When monoclinic Cu2InGaO4 (P2/m) is calculated with DFT-PBEsol (remark: doubtful), the mean electronic relative permittivity is 5.712 and the long-wavelength refractive index (mean over directions) is 2.390.
We ran DFT-PBEsol on In2Ga2Se3S (Pm) (remark: doubtful) and found that its mean electronic relative permittivity is 9.665 and its long-wavelength refractive index (mean over directions) is 3.109.
When orthorhombic CsRbNa2ZrTiO6 (Amm2) is calculated with r2SCAN+D3(BJ), the mean electronic relative permittivity is 3.191 and the long-wavelength refractive index (mean over directions) is 1.786.
When orthorhombic Pb2CdS3 (Immm) is calculated with DFT-PBEsol (remark: doubtful: it relaxed to a cell whose proportions differ from the given one's by over 8%), the mean electronic relative permittivity is 14.47 and the long-wavelength refractive index (mean over directions) is 3.804.
When monoclinic Mg4ZnCdO6 (C2/m) is calculated with DFT-PBEsol, the mean electronic relative permittivity is 4.057 and the long-wavelength refractive index (mean over directions) is 2.014.
When trigonal MgZn2O3 (P3m1) (+1.2% uniaxial strain along [11-20]) is calculated with DFT-PBEsol (remark: doubtful), the mean electronic relative permittivity is 4.262 and the long-wavelength refractive index (mean over directions) is 2.064.
When Zn4SeS2Te (I-4) is calculated with DFT-r2SCAN, the mean electronic relative permittivity is 6.346, the long-wavelength refractive index (mean over directions) is 2.519 and the birefringence (extraordinary less ordinary index) is 0.012.
When Ca2CdH6 (Fm-3m) is calculated with DFT-r2SCAN (remark: doubtful), the mean electronic relative permittivity is 6.061 and the long-wavelength refractive index (mean over directions) is 2.462.
When tetragonal hafnium germanate (I-4m2) is calculated with DFT-r2SCAN, the mean electronic relative permittivity is 3.921, the long-wavelength refractive index (mean over directions) is 1.980 and the birefringence (extraordinary less ordinary index) is 0.015.
We ran AK13 on cubic TaIrSi (F-43m) and found that its mean electronic relative permittivity is 16.57, its long-wavelength refractive index (mean over directions) is 4.071 and its birefringence (extraordinary less ordinary index) is 0.000.
We ran DFT-r2SCAN on IrAsSe (P213) and found that its mean electronic relative permittivity is 15.17, its long-wavelength refractive index (mean over directions) is 3.895 and its birefringence (extraordinary less ordinary index) is 0.000.
When orthorhombic AgBC4P2N2 (Cmm2) is calculated with DFT-r2SCAN, the mean electronic relative permittivity is 3.015 and the long-wavelength refractive index (mean over directions) is 1.736.
We ran DFT-PBEsol on tetragonal BeAg2TiSe4 (I-42m) (remark: doubtful) and found that its mean electronic relative permittivity is 10.19 and its long-wavelength refractive index (mean over directions) is 3.193.
We ran r2SCAN+D3(BJ) on tetragonal BeAuVO4 (I-4) (on the lattice of BeAgVO4) (remark: doubtful) and found that its mean electronic relative permittivity is 5.400 and its long-wavelength refractive index (mean over directions) is 2.324.
We ran DFT-r2SCAN on monoclinic Ga2STe2 (Cc) and found that its mean electronic relative permittivity is 7.485 and its long-wavelength refractive index (mean over directions) is 2.736.
We ran DFT-r2SCAN on Ca2AgAlS4 (I-42m) and found that its mean electronic relative permittivity is 4.250, its long-wavelength refractive index (mean over directions) is 2.062 and its birefringence (extraordinary less ordinary index) is -0.074.
When monoclinic cadmium metastannate (P2_1/m) (-0.75% uniaxial strain along [010]) is calculated with DFT-PBEsol (remark: doubtful), the mean electronic relative permittivity is 4.608 and the long-wavelength refractive index (mean over directions) is 2.147.
We ran DFT-r2SCAN on triclinic Hg4AsP7 (P1) and found that its mean electronic relative permittivity is 12.00 and its long-wavelength refractive index (mean over directions) is 3.464.
When hexagonal RbAlSi (P6_3/mmc) is calculated with DFT-PBEsol (remark: doubtful), the mean electronic relative permittivity is 15.73 and the long-wavelength refractive index (mean over directions) is 3.966.
When monoclinic Zn3AsClI2 (Pm) is calculated with DFT-PBEsol (remark: doubtful), the mean electronic relative permittivity is 5.915 and the long-wavelength refractive index (mean over directions) is 2.432.
When monoclinic Fr2Rb4IBr5 (C2/m) is calculated with DFT-r2SCAN, the mean electronic relative permittivity is 2.502 and the long-wavelength refractive index (mean over directions) is 1.582.
When trigonal Ag2LiRhH6 (P-3m1) is calculated with DFT (LDA), the mean electronic relative permittivity is 5.502 and the long-wavelength refractive index (mean over directions) is 2.346.
When tetragonal FrNa2AsSe4 (I-42m) (on the lattice of FrNa2AsS4) is calculated with DFT-r2SCAN, the mean electronic relative permittivity is 4.460 and the long-wavelength refractive index (mean over directions) is 2.112.
When cubic BAs (F-43m) (at 3 GPa) is calculated with DFT-PBEsol, the mean electronic relative permittivity is 9.789, the long-wavelength refractive index (mean over directions) is 3.129 and the birefringence (extraordinary less ordinary index) is 0.000. Experimentally, BAs (zincblende, F-43m) at ambient pressure has a refractive index of 3.04 (at 908 nm).
We ran DFT-PBEsol on monoclinic NaAsS2 (C2/c) (remark: doubtful) and found that its mean electronic relative permittivity is 7.657 and its long-wavelength refractive index (mean over directions) is 2.767.
When rhombohedral CdIn2SiO6 (R3) is calculated with r2SCAN+D3(BJ), the mean electronic relative permittivity is 4.192, the long-wavelength refractive index (mean over directions) is 2.047 and the birefringence (extraordinary less ordinary index) is -0.055.
When tetragonal ZnAlBO4 (I-4) (at 8 GPa) is calculated with r2SCAN+D3(BJ)-ATM, the mean electronic relative permittivity is 2.979, the long-wavelength refractive index (mean over directions) is 1.726 and the birefringence (extraordinary less ordinary index) is -0.005.
When trigonal HfTi2SiC4 (P3m1) (+1.6% biaxial strain in the (0001) plane, other dimensions held) is calculated with DFT-PBEsol (remark: doubtful), the mean electronic relative permittivity is 17.53 and the long-wavelength refractive index (mean over directions) is 4.187.
When monoclinic K2ZrTiO6 (P2/m) (2 + 2 superlattice) is calculated with DFT-PBEsol, the mean electronic relative permittivity is 4.607 and the long-wavelength refractive index (mean over directions) is 2.146.
When KNaNb2O6 (Pm) (-1.5% biaxial strain in the (001) plane) is calculated with r2SCAN+D3(BJ), the mean electronic relative permittivity is 4.743 and the long-wavelength refractive index (mean over directions) is 2.178. Experimentally, Na0.5K0.5NbO3 (alloy, Amm2) has a refractive index of 2.247 (film, at 670 nm, in the basal plane, 298 K, waveguide refractometry). Experimentally, unstrained KNaNb2O6 (alloy, Amm2) has an electronic permittivity of 4.8 (99% dense, 295 K, oscillator fit to infrared reflectivity and THz spectra).
When rhombohedral CaHgCl2 (R-3m) (+3.38% shear strain between [0001] and [11-20]) is calculated with HLE16, the mean electronic relative permittivity is 2.589 and the long-wavelength refractive index (mean over directions) is 1.609.
When orthorhombic K4BrCl3 (Imm2) is calculated with DFT-PBEsol, the mean electronic relative permittivity is 2.108 and the long-wavelength refractive index (mean over directions) is 1.452.